Computed values

Compound & Symmetry & observed & Theory & Remark & Result \\
\hline
Mg10Si3O14F4 & Pnnm & - & DFT-r2SCAN & - & C$_{V}$ at 50 K 25 J/(mol K); C$_{V}$ at 100 K 140 J/(mol K); C$_{V}$ at 200 K 391 J/(mol K); C$_{V}$ at 298 K 536 J/(mol K); C$_{V}$ at 600 K 698 J/(mol K); C$_{V}$ at 1000 K 744 J/(mol K) \\
NiSb2 & Pnnm & - & PBEsol+DMFT & - & γ$_{el}$ 3.543 mJ/(mol K²) \\
FeGa3 & P42/mnm & volume = 16.07 Å³/atom (diffraction) & DFT-r2SCAN & - & V(300 K) 15.68 Å3/atom; ρ(300 K) 7.02 g/cm3; static-lattice bulk modulus 117 GPa; volumetric elastic modulus at 0 K 115 GPa; volumetric elastic modulus at 300 K 113 GPa; C$_{p}$(300 K) 93.2 J/(mol K) \\
Ta3Pt & Pm-3n & - & PET-OMAD-S (machine-learned potential) & - & lowest ω$_{opt}$(Γ) (< 0 if imaginary) 95.44 cm-1; orientation-averaged linear thermal expansion coefficient α$_{L}$(300 K) 6.590 ×10⁻⁶ K⁻¹; Grüneisen parameter at 300 K 1.870; molar heat capacity at constant pressure and 300 K 97.76 J/(mol K); S_298.15 158.48 J/(mol K) \\
NbFe$_{4}$Co & F-43m & - & PBEsol+DMFT & - & γ$_{el}$ 125.10 mJ/(mol K²) \\
Ti$_{3}$Te & Pm-3n & - & DFT-r2SCAN & - & lowest ω$_{opt}$(Γ) (< 0 if imaginary) 102.4 cm-1; orientation-averaged linear thermal expansion coefficient α$_{L}$(300 K) 10.59 ×10⁻⁶ K⁻¹; Grüneisen parameter at 300 K 1.707; molar heat capacity at constant pressure and 300 K 99.20 J/(mol K); S_298.15 130.80 J/(mol K) \\
Mn$_{3}$Si & Pm-3n & Mn3Si (Fm-3m): Sommerfeld coefficient = 68.8 mJ/(mol K²) (roughly, at low temperatures, from the heat capacity, on a polycrystal); Mn3Si (cubic, Fm-3m): density = 6.6 g/cm³ & DFT-r2SCAN & - & energy above the convex hull 111 meV atom⁻¹; cohesive energy per atom 3.76 eV per atom; D(E$_{F}$) 0.64 per eV per atom; band-structure Sommerfeld coefficient γ$_{band}$ 6.08 mJ/(mol K²); ρ$_{calc}$ 6.29 g/cm3 \\
Hf2NiIr3Si4 & P-4m2 & - & DFT-r2SCAN & - & energy above the convex hull 81 meV atom⁻¹; cohesive energy per atom 6.61 eV per atom; D(E$_{F}$) 0.45 per eV per atom; band-structure Sommerfeld coefficient γ$_{band}$ 10.7 mJ/(mol K²); ρ$_{calc}$ 12.18 g/cm3; DFT+SOC formation energy -0.870 eV per atom \\
amorphous Sb5Se95 & - & - & r²SCAN+rVV10 & a learned potential made the glass & vibrational entropy at 300 K 5.45 k_B per atom; zero-point vibrational energy (ZPVE) 23.6 meV atom⁻¹ \\
Sr$_{3}$Ag$_{2}$Zn$_{2}$P$_{4}$ & P-3m1 & - & DFT-r2SCAN & - & energy above the convex hull 29 meV atom⁻¹; cohesive energy per atom 3.35 eV per atom; D(E$_{F}$) 0.03 per eV per atom; band-structure Sommerfeld coefficient γ$_{band}$ 0.9 mJ/(mol K²); ρ$_{calc}$ 4.97 g/cm3 \\
amorphous B78H12Si10 at 2.146 g/cm³ & - & - & r²SCAN+rVV10 & a learned potential made the glass & vibrational entropy at 300 K 0.989 k_B per atom; zero-point vibrational energy (ZPVE) 130 meV atom⁻¹ \\
NiCu$_{8}$ & I4/mmm & - & DFT-r2SCAN & - & energy above the convex hull 7 meV atom⁻¹; cohesive energy per atom 3.97 eV per atom; D(E$_{F}$) 0.31 per eV per atom; band-structure Sommerfeld coefficient γ$_{band}$ 6.66 mJ/(mol K²); ρ$_{calc}$ 9.26 g/cm3 \\
SnSi$_{2}$O$_{6}$ & C2/c & - & DFT-r2SCAN & - & C$_{V}$ at 50 K 16.2 J/(mol K); C$_{V}$ at 100 K 50.4 J/(mol K); C$_{V}$ at 200 K 106.2 J/(mol K); C$_{V}$ at 298 K 143.1 J/(mol K); C$_{V}$ at 600 K 193.5 J/(mol K); C$_{V}$ at 1000 K 211.5 J/(mol K) \\
Ta$_{2}$SnVS$_{8}$ & Pmm2 & - & PBEsol+DMFT & - & γ$_{el}$ 34.33 mJ/(mol K²) \\
CaAl & Pbcm & - & DFT-r2SCAN & - & energy above the convex hull 14 meV atom⁻¹; cohesive energy per atom 3.11 eV per atom; D(E$_{F}$) 0.71 per eV per atom; band-structure Sommerfeld coefficient γ$_{band}$ 3.34 mJ/(mol K²); ρ$_{calc}$ 2.15 g/cm3 \\
MgIn$_{12}$Bi$_{6}$ & R-3m & - & r²SCAN+rVV10 & - & energy above the convex hull 93 meV atom⁻¹; cohesive energy per atom 2.53 eV per atom; D(E$_{F}$) 0.53 per eV per atom; band-structure Sommerfeld coefficient γ$_{band}$ 23.6 mJ/(mol K²); ρ$_{calc}$ 8.16 g/cm3; DFT+SOC formation energy 0.041 eV per atom \\